First-principles data

Task: estimate the r²SCAN+rVV10 result for recoil-free γ-ray resonance absorption by tin-119 in Sr14Sn3As12 [R3, #146].
Answer: site-averaged isomer shift δIS (CaSnO3 or SnO2 reference) 2.08 mm/s

Q: What does DFT-r2SCAN give for the Ta3W5(110) surface [Im-3m, #229]?
A: The surface formation energy is 3.24 J/m².

Task: estimate the r²SCAN + spin-orbit coupling result for BaSr2WO6 [P21/c, #14].
Answer: valence-band spin splitting 0.00 meV, valence-band spin-splitting coefficient α 0.00 eV Å, spin splitting ΔCB 0.00 meV and conduction-band spin-splitting constant α 0.00 eV Å

Task: estimate the r²SCAN + spin-orbit coupling result for holes in Rb2ZnH4 [Pnma, #62].
Answer: Seebeck coefficient (1e+18 cm⁻³ doping, 900 K) 786 μV K⁻¹, Seebeck coefficient (1e+19 cm⁻³ doping, 900 K) 587 μV K⁻¹, Seebeck coefficient (1e+20 cm⁻³ doping, 900 K) 389 μV K⁻¹ and Seebeck coefficient (1e+21 cm⁻³ doping, 900 K) 193 μV K⁻¹

Task: estimate the r²SCAN+U+rVV10 result for Cs3RbMn2Cl9 [P-3m1].
Answer: saturation magnetization 0.23 T and spin polarisation P(EF) 100 %

Q: What does r²SCAN shifted to the HSE06 gap + spin-orbit coupling give for Rb3IrH6 [Fm-3m, #225]?
A: The E_onset (direct absorption, α = 10/μm) is 5.63 eV, the coefficient of direct absorption for 589 nm light is 0.00 per μm and the ideal PCE at 0.5 μm absorber thickness (direct transitions only) is 0.0 %.

Task: estimate the r²SCAN with HSE06 band edges result for an O atom occupying a Te lattice site (OTe) in wurtzite beryllium telluride (in the growth that favours it most).
Answer: formation energy with the Fermi level at midgap 2.91 eV

Task: estimate the DFT-r2SCAN result for Pd5CuIn2 [Pbam].
Answer: unscreened plasma energy of the conduction electrons 4.55 eV, smallest principal value of unscreened ħω_p 4.22 eV, −ε1/ε2 at 633 nm 0.58, solar absorptance of an opaque sample 35 %, T_lum (film thickness 10 nm) 25 % and bandwidth of hyperbolic dispersion 0.00 eV

Q: What does DFT-r2SCAN give for Ru2RhNiAl4 [Pmm2, #25]?
A: The total EPC strength λ is 0.098 and the electron MFP at room temperature is 35.54 nm.

Task: estimate the RPA+ on r²SCAN's orbitals result for diffusion of the Zr_Ga-v_Ga complex in zinc blende gallium(III) arsenide (doubly negative) (remark: this method missed its lab check).
Answer: migration energy barrier for 3D percolation 2.13 eV

Q: What does DFT-r2SCAN give for TaZn7 [Fm-3m, #225] (-1.5% uniaxial strain along [111])?
A: The unit-cell edge length a is 7.779 Å, the density is 9.014 g/cm³, the mean NN distance is 2.733 Å, the min. Ta–1NN distance is 2.733 Å, the distance from Ta to its farthest first-shell neighbor is 2.768 Å and the mean lateral strain ε_lat is 0.421 %.

Q: What does DFT-r2SCAN give for the Sc3ZrO(001) surface [P4/mmm, #123]?
A: The surface formation energy is 1.19 J/m².

Task: estimate the N12 result for Ge2SSe [P3m1, #156].
Answer: calculated largest gap near EF 0.343 eV and calculated gap between the highest occupied and lowest unoccupied levels 0.343 eV
Experiment gives Ge2SSe (alloy, Pnma) a band gap of 1.38 eV (polarised absorption and photoreflectance).

Task: estimate the DFT-r2SCAN result for BaCaGe3 [Cmcm].
Answer: unscreened plasma energy of the conduction electrons 3.17 eV, smallest principal value of unscreened ħω_p 1.91 eV, lowest-energy plasmon 11.98 eV, solar absorptance of an opaque sample 56 %, T_lum (film thickness 10 nm) 33 % and bandwidth of hyperbolic dispersion 0.04 eV

Q: What does r²SCAN+U+rVV10 give for nickel(IV) oxide [Pnma, #62]?
A: The calculated direct gap Eg^dir is 1.09 eV.

Task: estimate the DFT-r2SCAN result for LaAl3(BO3)4 [R32, #155].
Answer: cV(298 K) 0.646 kJ/(kg K)

Task: estimate the DFT-r2SCAN result for NpIr2Si2 [P4/nmm, #129].
Answer: enthalpy of formation -1.03 eV per atom

Task: estimate the r²SCAN+U result for BiNi4O8 [R-3, #148].
Answer: nearest-neighbour Ni–O distance 1.88 Å and nearest-neighbour Bi–O distance 2.16 Å

Task: estimate the DFT-HSE06 result for the Ga3AlSb4(100) surface [P-43m, #215] (outermost layer half a plane of Ga, subsurface 2 Sb, from the bulk band edges).
Answer: surface electron affinity χ 3.61 eV

Task: estimate the CAM-B3LYP result for MgMnTeSe [Pmm2, #25].
Answer: calculated VBM–CBM gap 4.66 eV

Task: estimate the r²SCAN+D3(BJ) result for Si substituting for Ge (site 2 of 2) in HfGe3O8 [C2/m] (1 in 9).
Answer: substitutional energy -2.93 eV

Q: What does r²SCAN+rVV10 give for Ag3SbTe4 [Pmn21]?
A: The N_4d(EF) of Ag in states/(eV·Ag atom) is 0.009, the N_5s(EF) of Sb in states/(eV·Sb atom) is 0.023, the N_5p(EF) of Sb in states/(eV·Sb atom) is 0.002, the N_5s(EF) of Te in states/(eV·Te atom) is 0.001 and the N_5p(EF) of Te in states/(eV·Te atom) is 0.042.

Task: estimate the r²SCAN+rVV10 with HSE06 band edges result for Fm-3m Al(111) on P3121 GaPO4(10-12), fit 2 (remark: this method failed a lab check: a barrier's change between two metals on one substrate).
Answer: n-type Schottky barrier height 2.37 eV and p-type Schottky barrier height 4.34 eV

Q: What does r²SCAN+rVV10 give for MgCl2(0001) on a MgSe2(110) substrate?
A: The W_sep is 0.160 J/m², the shortest distance across the interface is 3.17 Å and the dipole-induced potential shift at the interface is -0.122 eV.